First-principles data

Within rVV10+U, cubic hafnia is found to have a calculated smallest valence-to-conduction band gap at the same k-point of 3.643 eV. Experiment gives HfO2 (phase not stated) a smallest direct gap of 5.9 eV.

chalcopyrite cadmium germanium phosphide (space group No. 122) (under biaxial strain of +4.5% in the (001) plane, other dimensions fixed) was studied in M06-SX, where its calculated smallest valence-to-conduction band gap at the same k-point equals 1.116 eV. As measured, unstrained CdGeP2 (chalcopyrite, I-42d) has a band gap of 1.72 eV.

CO2 (space group P42/mnm) (at 4 GPa) was studied in DD-RSH-CAM, where its calculated smallest valence-to-conduction band gap at the same k-point equals 12.71 eV.

ZrTiS4 (space group No. 10) (under biaxial strain of +3% in the (100) plane) was studied in TPSS, where its calculated smallest valence-to-conduction band gap at the same k-point equals 0.704 eV.

Within DFT-PBEsol, Rb3TaTe4 (space group No. 217) (under biaxial strain of +1.2% in the (001) plane) is found to have a calculated smallest valence-to-conduction band gap at the same k-point of 1.310 eV.

SrCaZnTeO6 (space group No. 8) was studied in HSEsol+SOC, where its calculated smallest valence-to-conduction band gap at the same k-point equals 4.003 eV, its Hill-averaged shear modulus GH equals 37.05 GPa, its Hill-averaged Young's modulus equals 102.8 GPa, its VRH Poisson's ratio equals 0.386, its longitudinal wave velocity of the polycrystalline aggregate equals 5.867 km/s and its polycrystalline shear wave velocity equals 2.524 km/s.

Within DFT (LDA), CaSnTe2 (space group No. 166) is found to have a calculated smallest valence-to-conduction band gap at the same k-point of 1.000 eV.

NaBaCdBi (space group No. 216) was studied in TASK, where its calculated smallest valence-to-conduction band gap at the same k-point equals 1.117 eV.

thallium(I) orthovanadate (space group No. 44) (-1.5% uniaxial strain parallel to [100]) was studied in hybrid DFT (HSE06), where its calculated smallest valence-to-conduction band gap at the same k-point equals 3.598 eV.

Within HISS, the (010) Cd2Zn3S5 surface (space group No. 8) (7.8 Å slab) is found to have a calculated smallest valence-to-conduction band gap at the same k-point of 3.609 eV.

Within DFT (r2SCAN), RbAlSe2 (space group I4/mcm) is found to have a calculated smallest valence-to-conduction band gap at the same k-point of 3.585 eV.

Within PBE0@PBE, barium antimonate (space group No. 162) (constrained to the PbSb2O6 lattice) is found to have a calculated smallest valence-to-conduction band gap at the same k-point of 5.479 eV.

barium thiosilicate (space group No. 40) (constrained to the Sr2SiS4 lattice) was studied in hybrid DFT (HSE06), where its calculated smallest valence-to-conduction band gap at the same k-point equals 4.155 eV.

Within hybrid DFT (HSE06), Ba2AgSbO6 (space group No. 87) (+1.2% uniaxial strain parallel to [001]) is found to have a calculated smallest valence-to-conduction band gap at the same k-point of 2.276 eV, an E(ε) − E(0) of 0.556 meV atom⁻¹ and a tension-positive uniaxial stress of 1.030 GPa.

Within DD-PBE0, chalcopyrite AgAlS2 (space group I-42d) is found to have a calculated smallest valence-to-conduction band gap at the same k-point of 3.391 eV. In the lab, it shows a band gap of 3.13 eV (single crystal, room-temperature gap).

iron diboride (space group No. 62) was studied in vdW-DF, where its calculated smallest valence-to-conduction band gap at the same k-point equals 0.618 eV.